Simulation summary

orthorhombic Cs3Ge2Br4Cl3 in Imm2 was studied in r²SCAN+rVV10, where its energy above the convex hull equals 14 meV atom⁻¹, its atomisation energy per atom equals 3.20 eV per atom and its theoretical density equals 3.94 g cm⁻³.

Within r²SCAN+U, ZnCoGeO4 in P4122 is found to have an energy separation to the next valence band of the same spin of 0.00 eV.

trigonal SrMg2P2 (strontium magnesium phosphide) in P-3m1 was studied in AFQMC on cohesion (against r²SCAN), where its AFQMC correction to the cohesive energy equals -0.04 eV per atom.

Within LDA, trigonal germanium monoselenide in P3m1 (remark: doubtful: it relaxed to a cell whose proportions differ from the given one's by over 8%) is found to have a lowest q = 0 optical phonon frequency ν_opt (minus sign if imaginary) of 177.2 1/cm.

An arsenic-site vacancy (V_As) in monoclinic Hf2RhIrAs2 (hafnium rhodium iridium arsenide) in Pm (1b site (0.62, 0.5, 0.38)) was studied in r²SCAN with HSE06 band edges, where its number of unpaired spins in charge state +1 equals 0.00 and its number of unpaired spins in charge state 0 equals 1.

Within GGA-PBEsol, tetragonal TlCd4O4 (thallium cadmium oxide) in I4/m is found to have a magnetic moment of 0.00 Bohr magnetons per atom.

tetragonal GaAsS4 in I-4 was studied in LDA (remark: doubtful: it relaxed to a cell whose proportions differ from the given one's by over 8%), where its effective mass of electrons equals 0.58 m_e.

Within r²SCAN, Sr3Cu2O4 in Cmcm is found to have a site magnetic moment (max.) of 0.47 Bohr magnetons and a lowest energy among non-FM spin configurations, referenced to FM of -71 meV per magnetic atom.

Within r²SCAN, the (01-15) surface of YbAgO2 in R-3m (ending in half a plane of Ag over O, from the bulk band edges) is found to have a surface ionization potential (IP) of 4.71 eV.

CaZn in Cmcm was studied in r²SCAN, where its percentage lattice strain Δa/a at 1% volume dilatation equals 0.49, its Δb/b (%) per 1% ΔV/V equals 0.32 and its linear strain along c (%) per 1% increase in volume equals 0.20.

tetragonal Ga2GeTe in I-42d was studied in r²SCAN+rVV10 shifted to the HSE06 gap, where its index of refraction at 589 nm for light polarized perpendicular to the c-axis equals 4.59 and its c-axis refractive index at 589 nm equals 4.68.

TbTi2Ga4 in I4/mmm was studied in r²SCAN, where its second-order elastic constant C11 equals 200 GPa, its second-order elastic constant C12 equals 79.8 GPa, its second-order elastic constant C13 equals 49.5 GPa, its second-order elastic constant C33 equals 171 GPa, its second-order elastic constant C44 equals 44.4 GPa and its second-order elastic constant C66 equals 96.7 GPa.

cubic manganese metal in Im-3m was studied in r²SCAN, where its volume per atom equals 14.9 Å^3/atom. As measured, Mn (I-43m) has a volume of 12.20 Å³/atom (diffraction).

Within r²SCAN, tetragonal intermetallic CaZrIr2 in P4/mmm is found to have a calcium 3d density of states at the Fermi energy per eV per calcium atom of 0.12, a zirconium 4d density of states at the Fermi energy per eV per zirconium atom of 0.20 and an iridium 5d density of states at the Fermi energy per eV per iridium atom of 0.31.

Within r²SCAN+rVV10, cubic InAs(111)A with a rhombohedral Bi2Se3(0001) overlayer is found to have a W_sep of 0.47 J m⁻² and a shortest interfacial contact distance of 2.89 Å.

orthorhombic BaMg2BiSb (barium magnesium bismuth antimonide) in Pnma was studied in r²SCAN, where its magnetic moment equals 0.00 Bohr magnetons per atom.